Ba3Sr2Si2N6 (C2/c) by r2SCAN => C44 41.2 GPa, C55 38.3 GPa, C66 33.4 GPa, C15 1.0 GPa, C25 -8.4 GPa, C35 -8.0 GPa
tetragonal RbCl₂ (I4/mmm, #139), in the CsCl₂ lattice by PBEsol => min. optical phonon freq. at Γ (imag. as negative) 22.60 cm⁻¹, mean high-frequency relative permittivity 2.863, polarization-averaged long-wavelength refractive index 1.692, birefringence n∥ − n⊥ relative to the optic axis 0.634
orthorhombic Hf₃AsN (Cmcm, #63) by r2SCAN => DOS at EF with SOC 0.27 per eV per atom
rhombohedral NiW₂C₃ (R3m, #160) by r2SCAN => cell volume per atom 9.7 Å3/atom
TaNi3 (Pmmn) by r2SCAN => length of lattice vector a 4.207 Å, b lattice parameter 5.060 Å, lattice parameter c 4.506 Å, D_calc 12.36 g cm⁻³, average nearest-neighbour interatomic distance 2.504 Å; vs experimental value: a = 4.25, b = 5.114, c = 4.542 Å (diffraction, on the paper's own axes)
K2PbSnCl6 (R3) by r2SCAN+rVV10 => average volume of potassium atoms by Bader partitioning 21.9 Å³, average volume of lead atoms by Bader partitioning 25.5 Å³, average volume of tin atoms by Bader partitioning 23.9 Å³, average volume of chlorine atoms by Bader partitioning 35.3 Å³
Zr(AsO4)F (C2/m) by r2SCAN => computed change in the smallest direct energy gap per unit volumetric strain -7.64 eV, K 118 GPa
cubic Nd₃Sb₅O₁₂ (I4̄3m, #217) by r2SCAN (remark: signs depend on the cell's orientation) => piezoelectric charge coefficient d14 6.7 pC/N
rhombohedral TbLiSe₂ (R3̄m, #166), Tb vacancy, under the most favorable growth conditions for the defect by r2SCAN with HSE06 band edges (remark: further charges may be stable) => formation energy ΔEf with the Fermi level at the center of the bandgap 1.03 eV
Ruddlesden-Popper SnSr₂O₄ (I4/mmm, #139) by r2SCAN => frequency of the most intense Raman mode 583 cm⁻¹, area percentage of the strongest Raman peak 82, scattering efficiency of the most intense Raman band 100 ×10⁻⁹ per cm per sr, spectrally integrated Raman efficiency (all bands) 120 ×10⁻⁹ per cm per sr, average electronic contribution to the dielectric constant 3.63
orthorhombic Pt₂W (Immm, #71) by r2SCAN => unscreened plasma frequency 6.05 eV, √⟨v_F²⟩ 6.15 ×10⁵ m/s, ρλ 8.92 ×10⁻¹⁶ Ω m², smallest principal plasma frequency 3.94 eV, plasma frequency along the direction where it is highest 8.25 eV, resistivity × MFP along the best axis 5.12 ×10⁻¹⁶ Ω m²
zinc-blende BN, sheared by +1.5% between the [110] and [001] axes by r2SCAN => min. optical phonon freq. at Γ (imag. as negative) 1019 cm⁻¹
GaGeI3 (Cmcm) by r2SCAN+rVV10 => conduction-band effective mass 0.35 m₀
tetragonal Rh₂CaP₂ (I4/mmm, #139), P-site As, 25% As-doped by r2SCAN => length of lattice vector a 4.045 Å, lattice parameter c 9.872 Å, average of the 5 shortest interatomic distances from the doping site 2.465 Å, volume change per atom 3.643 %
orthorhombic NiC₆N₂H₄Br₂ (Pmc2₁, #26) by r2SCAN+rVV10 => M_tot (monolayer) 2 μB per formula unit, layer thickness z_max − z_min from atomic coordinates 9.34 Å, centre-to-centre layer separation in the crystal 7.13 Å, nearest atom-pair distance across the interlayer gap 2.25 Å
tetragonal Sc₂Ba₃O₆ (I4/mmm, #139) by r2SCAN => Ba root mean square displacement (1D RMSD) at 0 K 0.036 Å, Sc root mean square displacement (1D RMSD) at 0 K 0.040 Å, O root mean square displacement (1D RMSD) at 0 K 0.064 Å
double perovskite RuLa₂NaO₆, temperature: 300 K by r2SCAN => 100 × F_cubic/F_harmonic at classical thermal displacements 16, percentage contribution of four-phonon processes to the scattering of heat-carrying phonons 7, wave-like tunneling share of κL in percent 11
orthorhombic Co₆MgAs₂P₂ (Amm2, #38) by r2SCAN => unscreened plasma frequency 2.39 eV, √⟨v_F²⟩ 2.51 ×10⁵ m/s, ρλ 24.1 ×10⁻¹⁶ Ω m², smallest principal plasma frequency 1.99 eV, plasma frequency along the direction where it is highest 2.89 eV, resistivity × MFP along the best axis 15.8 ×10⁻¹⁶ Ω m²
monoclinic Y₂OCl₃ (C2/m, #12) by r2SCAN+rVV10 => m*h (4° off [101̄]) 17 m₀, b-axis hole effective mass 22 m₀, hole mass 20° off the ab-plane normal 43 m₀
tetragonal AlPdRh₂ (P4/mmm, #123), in the Rh₂CuAl lattice by WC => N(E) within ~0.2 eV of EF 0.870 states/eV per atom, average Fermi velocity 3.149 10⁵ m/s
cubic Cd₇MgTe₈ (F4̄3m, #216), neutral Te vacancy, 16e site (0.62, 0.62, 0.62), under Te-rich conditions by r2SCAN+rVV10 => E_f (unrelaxed) 3.84 eV, change in net magnetisation 0.0 μB
rhombohedral Ca₂NCl (R3̄m, #166), temperature: 600 K by r2SCAN => a-axis κph within one 100 nm crystallite 3.7 W/m·K, κL ∥ b (within one 100 nm grain) 3.7 W/m·K, lattice thermal conductivity along the c axis within a single 100 nm grain 1.7 W/m·K
Zr5Ge3 on InGaP2(001) by r2SCAN => interfacial energy per unit area (γ_int) -0.19 J/m2
P63/mmc Hf(10-11) on Fm-3m LaH2(110) by r2SCAN+rVV10 => work per unit area to separate the interface into two free surfaces 1.95 J/m2, minimum interfacial distance 2.05 Å, work function difference (film minus the substrate) 2.29 eV
orthorhombic Pd₃Sr₃Si₂ (Pnma, #62) by r2SCAN => DOS at EF 0.39 per eV per atom
CoBO3 (R-3c), N on O's site, in equilibrium with the phases into which the crystal would decompose by r2SCAN with HSE06 band edges => E_form at the VBM (q = +1) 2.66 eV, E_form at the VBM (q = 0) 3.74 eV, E_form at the VBM (q = -1) 6.51 eV
monoclinic HfY₅As₆ (C2/m, #12) by r2SCAN => abs. cross section per particle volume (small sphere in water, 400–700 nm) 11 μm²/μm³, abs. cross section per particle volume (small sphere in water, 700–1350 nm) 4.4 μm²/μm³
monoclinic AuAgP₃ (C2/m, #12) by r2SCAN => first moment of the normalized silver partial phonon density of states 92 cm⁻¹, first moment of the normalized gold partial phonon density of states 77 cm⁻¹, first moment of the normalized phosphorus partial phonon density of states 319 cm⁻¹
monoclinic TaInSrO₅ (C2/c, #15), holes in the valence band by HSE06+SOC => thermoelectric power (TEP) at 600 K with doping of 1e+18 per cubic centimetre 758 μV/K, thermoelectric power (TEP) at 600 K with doping of 1e+19 per cubic centimetre 560 μV/K, thermoelectric power (TEP) at 600 K with doping of 1e+20 per cubic centimetre 362 μV/K, thermoelectric power (TEP) at 600 K with doping of 1e+21 per cubic centimetre 167 μV/K
BaHg3Sc2Os2O12 (Pn-3) by HSE06 => computed minimum vertical gap between the valence and conduction bands 1.48 eV
monoclinic TiY₂Rb₂Se₆ (C2/m, #12) by r2SCAN+rVV10 shifted to the HSE06 gap => refractive index in the long-wavelength limit 2.48, high-frequency relative permittivity 6.15, real refractive index (589 nm) 3.22, double refraction at long wavelengths 0.287, birefringence Δn at 589 nm 0.964, direct absorption onset at α = 1 μm⁻¹ 1.97 eV
BaLa2ZnO5 (I4/mcm), Zn vacancy by r2SCAN with HSE06 band edges (remark: further charges may be stable) => transition level ε(2+/0) measured from the VBM 0.81 eV, transition level ε(2+/0) measured down from the CBM 3.84 eV, transition level ε(0/2-) measured from the VBM 0.99 eV, transition level ε(0/2-) measured down from the CBM 3.67 eV